First-principles data

Measurements on CaO (Fm-3m) at ambient pressure find a volume of 13.95 Å³/atom (298 K, diffraction). B1 calcium oxide (pressurized to 20 GPa) was studied in PBE+D3(BJ), where its volume equals 12 Å³ per atom.
Within LDA, cubic perovskite cesium cadmium fluoride (space group Pm-3m) is found to have a volume of 17 Å³ per atom.
U₂Co₅B₄ (space group Fmmm) was studied in r2SCAN, where its density equals 11.16 g/cm³, its energy above competing phases equals 39 meV/atom, its cohesive energy equals 5.73 eV/atom and its states at Fermi level equals 0.61 per eV per atom.
Within r2SCAN, Ra₂ThO₄ (space group Pbam) is found to have a net magnetic moment of 0.0 μB per atom.
Within r2SCAN+rVV10, Pb₃TeSe₂ (space group P-3m1) is found to have a density of 8.21 g/cm³, an energy above competing phases of 7 meV/atom and a cohesive energy of 3.47 eV/atom.
SbSiTe₃ (space group R-3) was studied in r2SCAN, averaged at 300 K, where its mean hole mass equals 0.44 mₑ.
Within r2SCAN, Heusler ScNi₂Sn (space group Fm-3m) is found to have a shear modulus of 59 GPa and a Young's modulus of 155 GPa.
Within PBEsol, at 300 K with vibrations, ordered Ag₃Cd₀.₅Zn₀.₅ (space group Fm-3m) is found to have a volume at 300 K with vibrations by PBEsol of 16.97 Å³ per atom.